First-principles data

We ran r²SCAN+rVV10 with HSE06 band edges on the Zn(i) defect in tungstenite (WS2) (space group P63/mmc, No. 194) (at the defect's most favorable μ limit) (remark: further charges may be stable) and found that its formation energy with the Fermi level at midgap is 2.56 eV.

We ran r2SCAN on marcasite-type NiSe2(010) (space group Pnnm, No. 58) (Se termination above Ni, from the bulk band edges) and found that its surface electron affinity χ is 4.71 eV.

When CrSbO2F6 (space group P-1, No. 2) is calculated with r²SCAN+U+rVV10, the unsigned quadrupole coupling constant (QCC) of Sb is 82.8 MHz and the highest ν_NQR(Sb) is 22.1 MHz.

When Bi3SbS6 (space group P21/m) is calculated with r²SCAN+D4, the calculated smallest valence-to-conduction band separation at the same k-point is 1.32 eV.

When n-type conduction in Hf3ZrO8 (space group P1, No. 1) is calculated with HSE06 + SOC, the S at carrier concentration 1e+18 cm⁻³ and T = 900 K is -814 uV/K, the S at carrier concentration 1e+19 cm⁻³ and T = 900 K is -616 uV/K, the S at carrier concentration 1e+20 cm⁻³ and T = 900 K is -418 uV/K and the S at carrier concentration 1e+21 cm⁻³ and T = 900 K is -227 uV/K.

We ran r2SCAN on Sr3MgPdO6 (space group R-3c, No. 167) and found that its ratio of bulk to shear moduli (K/G) is 1.73, its P-wave velocity V_P is 6.17 km/s, its shear-wave speed c_s is 3.53 km/s, its average sound speed v_avg is 3.92 km/s, its Debye temperature is 491 K and its theoretical minimum κ_L is 1.3 W/mK.

When Ba2In7Sn (space group P-4m2) (-1.5% uniaxial strain along [110]) is calculated with r2SCAN, the V/N is 30.4 Å³ per atom.

When EuIn2As2 (space group P63/mmc, No. 194) is calculated with r²SCAN0, the heat of formation is -0.87 eV/atom.

We ran r²SCAN+rVV10 on GaAl2Te3 (space group C2/m, No. 12) and found that its calculated min. direct gap (incl. SOC) is 1.68 eV.

When C24H34N2O2Si2 (space group P-1, No. 2) is calculated with r²SCAN+rVV10, the formation energy relative to the convex hull is 180 meV per atom, the cohesive energy per atom is 4.71 eV/atom and the calculated density is 1.28 g cm⁻³.

When MgBe2P2 (space group P-3m1, No. 164) is calculated with r²SCAN+rVV10, the G is 65 GPa and the Young modulus is 159 GPa.

We ran r²SCAN+rVV10 on NiP2S6 (space group C2) and found that its electron effective mass m_e* at 5° from a is 0.74 mₑ, its effective mass of electrons along the crystallographic b axis is 1.4 mₑ and its electron mass 5° off the ab-plane normal is 1.6 mₑ.

We ran DD-RSH-CAM on the V(As) defect in AlAs and found that its zero-phonon line (ZPL) for hole capture at q = 0 is 1.59 eV, its Franck-Condon shift d_FC for capture of a hole by a center of charge 0 is 0.40 eV, its mean energy of the phonons coupled to hole capture by a centre of charge 0 is 26 meV, its lower limit of the Huang-Rhys parameter for hole capture at q = 0 is 15.1, its classical barrier for nonradiative hole capture in charge state 0 is 0.89 eV and its emission maximum assuming radiative hole capture by a center of charge 0 is 1.19 eV.

We ran r²SCAN+rVV10 on Fr3LaBi2O6 (space group P-3m1) and found that its m_e* is 2.10 mₑ.

When the P(S) defect in Ag3NbS4 (space group P-43m, No. 215) is calculated with HSE06 (remark: further charges may be stable), the transition level ε(0/−) measured from the VBM is 0.93 eV and the transition level ε(0/−) measured down from the CBM is 1.63 eV.

When Nd2W2O7(TeO3)2 (space group P-1) is calculated with r2SCAN, the average Bader volume of Nd is 16.1 Å³, the average Bader volume of W is 9.3 Å³, the average Bader volume of Te is 17.5 Å³ and the average Bader volume of O is 13.8 Å³.

We ran r²SCAN+U shifted to the HSE06 gap on AgFeP2O7 (space group P21/c, No. 14) and found that its long-wavelength refractive index is 1.80, its optical dielectric constant is 3.25, its n at 589 nm is 1.85, its birefringence in the long-wavelength limit is 0.022, its optical birefringence at 589 nm is 0.020 and its V-number is 21.

When Zr3Ti3Ge2Si (space group P-62m) is calculated with r2SCAN, the ρλ along the worst axis is 43.5 ×10⁻¹⁶ Ω m².

In experiments on CuGaO2 (R-3m), the highest zone-centre phonon is 729 cm⁻¹ (rhombohedral delafossite, Raman spectroscopy). When delafossite CuGaO2 is calculated with r²SCAN+D3(BJ)-ATM (remark: without LO-TO splitting), the highest phonon wavenumber at q = 0 (without LO–TO splitting) is 732 cm-1.

We ran r²SCAN+U on Sr2V3O8 (space group C2/m, No. 12) and found that its stiffness matrix element C46 is 7.5 GPa.

When Fe4Pd5 (space group I4/mmm, No. 139) is calculated with r2SCAN, the heat of formation is -0.09 eV/atom.

We ran r2SCAN on BaLaGa3O7 (space group Cmm2, No. 35) and found that its stiffness matrix element C44 is 30.2 GPa, its stiffness matrix element C55 is 45.9 GPa and its stiffness matrix element C66 is 44.1 GPa.

In the lab, MgTe (phase not stated) shows a band gap of 3.49 eV. We ran HSE06 on B8 MgTe and found that its calculated largest gap near E_F is 1.493 eV and its calculated occupied-unoccupied gap is 1.493 eV.

We ran HSE06+D3 on a 2D sheet of Sb6SSe3Te5 (space group Cm, No. 8) (2L) (remark: doubtful) and found that its surface electron affinity χ is 4.38 eV.